Calculated properties

DFT-r2SCAN predicts that Rb3PaO4 in Cmmm, No. 65 has a me* along c of 0.65 m0, an electron effective mass along a of 0.76 m0 and an electron effective mass me* along the b direction of 0.85 m0. r2SCAN+rVV10 with HSE06 band edges predicts that Cd(0001) on CaMoO4(001) (scheelite structure) has an n-type Schottky barrier of 0.52 eV. DFT-r2SCAN gives RbKTl2In4Te4 in C2/m, No. 12 (at the lattice parameters of RbKTl2Au4Te4) a calculated bandgap energy of 0.31 eV. DFT-HSE06 gives V(O) in calcium ferrite-type MgAl2O4 (4c (0.09, 0.25, 0.57)) (remark: further charges may be stable) a (+2/+1) double donor level above the valence band of 4.22 eV, a (+2/+1) double donor level below the conduction band of 2.91 eV, a (+1/0) donor level above the valence band of 4.30 eV and a (+1/0) donor level below the conduction band of 2.83 eV. DFT-r2SCAN gives KLi3PbO4 in P-1, No. 2 an average Bader volume per K atom of 17.9 Å³, an average Bader volume per Li atom of 3.0 Å³, an average Bader volume per Pb atom of 16.3 Å³ and an average Bader volume per O atom of 16.8 Å³. DFT-r2SCAN gives BaSb2B2O7 in R32 a Ba phonon band center of 83 cm⁻¹, a Sb phonon band center of 174 cm⁻¹, a B phonon band center of 786 cm⁻¹ and an O phonon band center of 487 cm⁻¹. DFT-r2SCAN gives BaCuGe in P213, No. 198 a 11 component of the elastic stiffness tensor in Voigt notation of 75.6 GPa, a 12 component of the elastic stiffness tensor in Voigt notation of 39.6 GPa and a 44 component of the elastic stiffness tensor in Voigt notation of 25.9 GPa. DFT (LDA) predicts that Hf2Ti2Pd in I4/mmm (compare: mixture) has a volume in the local-density approximation of 17.27 Å³/atom, a LDA-calculated formation enthalpy ΔHf at 0 K of -0.286 eV per atom and a largest atomic magnetic moment in the local density approximation of 0.00 μ_B. r2SCAN+rVV10 gives Fe4TeSe3 in Amm2, No. 38 an average electron effective mass of 3.30 m0. r2SCAN+rVV10 gives Sn5Se6 in C2/m, No. 12 a bulk modulus of 42 GPa. DFT-HSE06 predicts that a random mixed crystal of MgSiAs1.267P0.733 in I-42d, No. 122 has a calculated band gap with SOC of 1.80 eV and a calculated band-gap bowing of 0.22 eV. DFT-r2SCAN predicts that Y3ScC2S2 in P3m1, No. 156 has a ⟨q_Bader⟩(Y) of 1.87 e, a ⟨q_Bader⟩(Sc) of 1.80 e, a ⟨q_Bader⟩(C) of -2.25 e and a ⟨q_Bader⟩(S) of -1.44 e. r2SCAN+U predicts that NiCoMnF6 in P42nm, No. 102 (calculated at 300 K) has a median heat-carrier MFP of 20 nm, a median heat-carrier speed of 2.8 km s⁻¹ and a median phonon lifetime (heat-carrying modes) of 6.1 ps. DFT-HSE06 predicts that Ag4Hg2Ge2PS7 in Imm2, No. 44 (near configuration) has a calculated ε(lowest unoccupied) − ε(highest occupied) of 0.000 eV. SevenNet-l3i5 (machine-learned potential) gives In2Ga2S5Se in C2 a lowest zone-center optical phonon frequency (negative if imaginary) of 30.71 cm⁻¹. vdW-DF-cx gives B2 ScAg in Pm-3m, No. 221 a V/N of 19.4 Å³/atom. Experimentally, ScAg (Pm-3m) has a volume of 19.86 Å³/atom (diffraction).